DFT results

According to r2SCAN, tetragonal Bi2CaLa2 (P4/mbm) has a transmittance of daylight through a film 10 nm thick of 35 %, a plasmonic quality −ε1/ε2 at 633 nm of 0.00, a reflectance at 633 nm of 38 %, a contrast of the reflectance between polarisations at 633 nm of 3 points and a redness a* less yellowness b* of 0.4.
According to r2SCAN+U+rVV10, monoclinic CoF7In (C2/c) has a density of 4.25 g/cm³ and an energy above competing phases of 46 meV/atom.
According to r2SCAN, a neutral S vacancy in stannite Cu2ZnGeS4 (I-42m) (S-rich) has a defect formation energy of 2.38 eV.
At the PBEsol level, MnP-type nickel monosilicide shows an energy of formation of -0.59 eV per atom. In experiments on it, the formation enthalpy is -20.6 kcal/mol (298 K).
According to r2SCAN, HfIrCuSn (F-43m) has a mean electron mass of 1.20 electron masses.
At the r2SCAN level, Cu2SiGeAs2S2 (R3m) (2 + 2 superlattice) shows a volume of 19.5 Å³ per atom.
According to r2SCAN, cubic CoGeV (F-43m) (T = 300 K) has a cubic forces at classical thermal displacements percent of harmonic of 13, a four phonon percent of heat carrying phonons scattering of 4 and a tunnelling percent of conductivity of 0.00.
According to PET-OMAD-S (machine-learned potential), BaSr3Ga4Si4 (P-6m2) has an elastic Debye temperature of 334.6 K.
According to r2SCAN+rVV10, 2H-niobium(IV) sulfide (P63/mmc) has an exfoliation energy of 22.9 meV/Å² and an exfoliation energy without the dispersion term of 4.7 meV/Å².
According to r2SCAN+rVV10 with HSE06 band edges, the hexagonal PbI2(0001) [4H polytype]/InSe(0001) [P63/mmc] heterojunction has a valence offset (film less substrate) of -0.867 eV and a conduction offset (film less substrate) of 0.210 eV.
According to SCAN, Sb5O7I (P21/c) has a lattice constant a of 6.844 Å, a lattice constant b of 12.834 Å, a lattice constant c of 13.596 Å and a cell angle β of 121.02 degrees.
At the PBEsol level, monoclinic HfO2 (P21/c) shows a lattice constant a of 5.078 Å, a lattice constant b of 5.157 Å, a lattice constant c of 5.246 Å and a β of the conventional cell of 99.65 °. Measurements on it find a = 5.116, b = 5.172, c = 5.295 Å (on the paper's own axes).
According to r2SCAN, a neutral La vacancy in LaPtInGa2 (P4/nmm) (30-atom cell, from the pure elements) has a defect formation energy of 4.29 eV.
According to r2SCAN+SOC, negative charge carriers (e⁻) in orthorhombic As3Rb2 (Fmmm) (remark: The undoped crystal's own electrons and holes change the coefficient by 10 μV/K or more up to 10¹⁸ per cm³ at 600 K and up to 10¹⁹ at 900 K, and the second set's often at heavier doping and lower temperature too. Those values, of which some even have their sign reversed, hang on the gap, and on giving electrons and holes the same relaxation time. r2SCAN usually makes a gap too narrow. HSE06 gives these bands a gap of 0.93 eV) has a highest power factor over relaxation time (300 K) of 11 ×10¹⁰ W/(m K² s), a highest power factor over relaxation time (600 K) of 22 ×10¹⁰ W/(m K² s) and a highest power factor over relaxation time (900 K) of 31 ×10¹⁰ W/(m K² s).
According to r2SCAN+rVV10, against HSE06's band edges, a N substitutional on Se in rhombohedral Mg4SSe3 (R3m) has a defect's acceptor level, above the valence-band top of 1.11 eV, a defect's deepest level, from the nearer band edge of 1.11 eV, a peak of the defect's emission of 1.98 eV and a defect's classical barrier to capture of 1.64 eV.
According to r2SCAN, orthorhombic Mg5Pt6Rh (Immm) has a states at the Fermi level per eV per atom of its element (Rh 4d) of 1.24 and a states at the Fermi level per eV per atom of its element (Pt 5d) of 0.27.
According to PBEsol, 4H-germanium (+3.6% biaxial strain in (11-20), no Poisson relaxation) has a lowest optical phonon at the zone centre (negative if imaginary) of 47.80 cm⁻¹.
At the HSE06 level, orthorhombic Au3Mg2SnSr3 (010) (Amm2) (6.7 Å slab) shows a density of states within about 0.2 eV of the Fermi level of 0.475 states/eV per atom.
According to r2SCAN+rVV10, a-Ta–Ti–O (18.2 at.% Ta, 12.1 at.% Ti and 69.7 at.% O) (remark: a learned potential made the glass) has a density of 6.53 g/cm³.
At the r2SCAN level, trigonal CIn4N3Ti8 (P-3m1) shows a resistivity times mean free path along worst axis of 59.6 ×10⁻¹⁶ Ω m².
At the HSE06 level, B19 AuTi (-3% (100) biaxial strain) (remark: without LO-TO splitting) shows a top optical phonon of 252 cm⁻¹.
At the SCAN level, NaI (Fm-3m) shows a lattice constant a of 6.434 Å. In experiments on NaI (Fm-3m), a = 6.47 Å (fcc, 298 K).
At the HSE06 level, a neutral O interstitial in SrRu2SiP (I4mm) (25-atom cell, from the pure elements) (remark: doubtful: it includes the strain energy of another functional's geometry) shows a defect formation energy of -3.58 eV.
At the HSE06 level, tetragonal carbon dioxide (001) (P42/mnm) (top layer half a layer of CO2, then CO2, from the bulk band edges) shows a surface ionization energy of 9.44 eV.
At the r2SCAN level, orthorhombic Ag5AlAu2 (Pbam) shows a states at Fermi level with spin-orbit coupling of 0.25 per eV per atom.
According to r2SCAN+U, triclinic Mg2MnO6Sb (P1) has a bulk modulus of 168 GPa.
According to r2SCAN, corrected for spin-orbit coupling, CsCl-type CsAu (Pm-3m) has an energy of formation of -0.30 eV per atom.
At the r2SCAN level, tetragonal AgLa6Mg (I4/mmm) shows a net moment of 0.00 μB per atom.
At the HSE06 level, trigonal Co2Ge2Ni (P3m1) shows a volume of 12.4 Å³ per atom.
At the r2SCAN+rVV10 level, cubic K3Po4Ta (I-43m) shows a cohesive energy of 3.29 eV/atom, a density of 5.89 g/cm³ and a formation energy with spin-orbit coupling of -0.604 eV/atom.
At the r2SCAN+rVV10 level, trigonal Pt2S4Se2Sn (P3m1) shows a calculated smallest direct gap of 1.127 eV.
According to LDA, rhombohedral CNNaO (R3m) (-1.2% (0001) biaxial strain) has a hole mass (harmonic mean over directions) of 2.056 m_e, an energy relative to the unstrained cell of 0.592 meV/atom and a mean in-plane stress, positive in tension of -0.626 GPa.